Simulation summary

bornhardtite (tricobalt tetraselenide) by r2SCAN => volume 17.8 A^3/atom [measured: Co3Se4 (C2/m): volume 16.29 Å³/atom (diffraction)]
Mg<sub>2</sub>SiTe<sub>4</sub> (I-42m, tetragonal) by r2SCAN+rVV10 => ΔE<sub>hull</sub> 42 meV atom⁻¹, cohesive energy 3.22 eV/atom, crystallographic density D<sub>x</sub> 4.11 g/cc, SOC-corrected formation energy -0.579 eV/atom
MoO(HSO4)(SO4) (P21/c) by r2SCAN+U+rVV10 => mean Bader atomic volume of molybdenum 10.0 Å^3, mean Bader atomic volume of hydrogen 1.2 Å^3, mean Bader atomic volume of sulfur 3.4 Å^3, mean Bader atomic volume of oxygen 15.1 Å^3
Nb<sub>2</sub>Pt<sub>9</sub>Cu (P4/mmm, tetragonal) by r2SCAN => interband part of Im ε(ω) at a photon energy of 3 eV 27, interband part of Im ε(ω) at a photon energy of 5 eV 7.3
Sc<sub>4</sub>TiAl<sub>3</sub> (P4/mmm, tetragonal) by r2SCAN => saturation magnetization 0.26 T, degree of spin polarisation at the Fermi energy 8 %
TiSi (001) on top of Dy (0001), fit 4 by r2SCAN+rVV10 => interfacial work of separation 2.75 J m⁻², minimum interfacial distance 2.75 Å, Φ(TiSi) − Φ(Dy) 0.647 eV
icosahedral boron arsenide (B<sub>6</sub>As), +0.75% shear strain between [0001] and [11-20] by HSE06@PBE => calculated lowest direct bandgap 3.538 eV [measured: B6As (R-3m): smallest direct gap 3.46 eV (film, room-temperature spectroscopic ellipsometry)]
AgAu (P4/mmm), 3 + 3 superlattice by r2SCAN => density of electronic states g(E) within roughly 0.4 eV on either side of the Fermi level 0.271 states/eV per atom
Pd<sub>6</sub>Au<sub>2</sub>Zn (C2/m, monoclinic) by r2SCAN => Fermi-level DOS including spin-orbit effects 0.75 per eV per atom
Mg3CdSn2O8 (C2/m), In substituting for Sn, 1 in 4 by HLE17 => total magnetization of the cell 0.995 Bohr magnetons, maximum local spin moment 0.218 Bohr magnetons
Ca3Zn8In (R3m) by r2SCAN (remark: metallic, and in good metals electrons carry most of the heat) => B/G ratio 2.92, v<sub>l</sub> 3.83 km s⁻¹, transverse wave speed c<sub>T</sub> 1.86 km s⁻¹, mean sound velocity v<sub>m</sub> 2.09 km s⁻¹, Debye temp. 233 K, minimum lattice thermal conductivity 0.59 W/m-K
Ca<sub>2</sub>SbS (R-3m, rhombohedral) by r2SCAN+rVV10 => bandwidth of hyperbolic dispersion 0.74 eV, mean interband ε″ (800–2500 nm) 5.1
4H SiC (11-20) grown on Ta<sub>3</sub>N<sub>5</sub> (110) by r2SCAN+rVV10 with HSE06 band edges => valence-band offset (SiC minus Ta<sub>3</sub>N<sub>5</sub>) 0.698 eV, conduction-band offset (SiC minus Ta<sub>3</sub>N<sub>5</sub>) 1.60 eV
Sc<sub>6</sub>C<sub>2</sub>PSe<sub>3</sub> (C2/m, monoclinic) by r2SCAN => ρλ product along the least favorable axis 47.5 ×10⁻¹⁶ Ω m²
Ca2Cu9Au (Cmmm) by r2SCAN => phonon-limited resistivity at 300 K along the most conductive direction (r2SCAN) 4.85 μΩ·cm, resistivity anisotropy ρ<sub>max</sub>/ρ<sub>min</sub> (r2SCAN) 1.99, r2SCAN electron-phonon resistivity at 77 K in the Ziman approximation 1.21 μΩ·cm, temperature coefficient of the phonon-limited resistivity at 300 K in r2SCAN 0.356 % per K, Drude relaxation time at 300 K (r2SCAN) 18.7 fs, plasma energy ħω_p (r2SCAN) 6.13 eV
B2 TiRu, point defect As<sub>Ru</sub>, 1 in 16 by HSE06 => substitution energy 2.42 eV
lanthanum arsenate (LaAsO<sub>4</sub>) (I4<sub>1</sub>/amd, tetragonal) by r2SCAN => volume 15.0 A^3/atom
Ag (110) on top of InGaAs<sub>2</sub> (100) [zincblende (110)] by r2SCAN+rVV10 => minimum interfacial distance 2.57 Å, interface dipole (ID) -0.449 eV
(001) YZr<sub>4</sub>N<sub>4</sub> surface (I4/m, tetragonal), 6.8 Å film by r2SCAN+D3(BJ)-ATM => electron work function 2.22 eV
SnGe<sub>5</sub> (P2<sub>1</sub>/m, monoclinic), +1% biaxial strain in the (001) plane by PBEsol => density of electronic states g(E) within roughly 0.4 eV on either side of the Fermi level 0.074 states/eV per atom, elastic strain energy 1.903 meV atom⁻¹, average in-plane stress (tensile positive) 1.348 GPa
La3Pt8Al (R3m) by r2SCAN => volume 19.7 A^3/atom
Ca<sub>2</sub>HgI<sub>4</sub> (R-3m, rhombohedral) by vdW-DF2 => volume 45.2 A^3/atom
Cd<sub>3</sub>Zn<sub>2</sub>TeSe<sub>4</sub> (Imm2, orthorhombic), electrons as charge carriers by HSE06 with spin–orbit coupling => 900 K Seebeck coefficient when doped to 1e+18 carriers per cubic centimeter -367 μV/K, 900 K Seebeck coefficient when doped to 1e+19 carriers per cubic centimeter -183 μV/K, 900 K Seebeck coefficient when doped to 1e+20 carriers per cubic centimeter -62 μV/K
PuZnPN (R-3m, rhombohedral) by r2SCAN => Pu–N nearest-neighbor distance 2.26 Å, Zn–P nearest-neighbor distance 2.36 Å
HfSnPtSe6 (R3) by rVV10 (remark: doubtful: the gap is so narrow that the bands may be inverted) => average electron effective mass 1.13 m₀
C<sub>4</sub>H<sub>3</sub>N<sub>3</sub>O<sub>4</sub>Zn (Pca2<sub>1</sub>, orthorhombic) by r2SCAN+rVV10 => V<sub>zz</sub> at the Zn nucleus -3.50 ×10²¹ V/m², electric field gradient asymmetry η at the zinc nucleus 0.48, abs(C<sub>Q</sub>) for Zn 10.3 MHz, highest NQR transition frequency for Zn 2.97 MHz
HgCdSBr (Cmmm, orthorhombic) by HSE06 => calculated bandgap energy 0.00 eV [measured: HgCdSBr (orthorhombic): band gap 2.41 eV]
beta-strontium orthosilicate (P2<sub>1</sub>/c, monoclinic) by r2SCAN => compression modulus 92 GPa
RbScCr<sub>2</sub>O<sub>8</sub> (P-3m1, trigonal) by r2SCAN => elastic shear modulus 20.9 GPa, E 51.9 GPa, Poisson's ratio σ 0.24, crystallographic density D<sub>x</sub> 2.93 g/cc, hydrostatic bulk modulus 28.2 GPa, elastic anisotropy index Aᵁ 1.2
ZrNi<sub>6</sub>Al (P4/mmm, tetragonal), -1.5% biaxial strain in the (110) plane by r2SCAN => lowest Γ-point phonon frequency excluding acoustic modes (imaginary reported as negative) 143.2 cm-1
wurtzite cadmium selenide by PBEsol, at 300 K with vibrations, on the crystal relaxed again in that => volume 28.3 A^3/atom [measured: volume 28.05 Å³/atom (diffraction)]
ErSF (P4/nmm, tetragonal), at 300 K by r2SCAN => frequency below which phonons contribute 50% of κ<sub>L</sub> 67 cm-1, frequency below which phonons contribute 90% of κ<sub>L</sub> 230 cm-1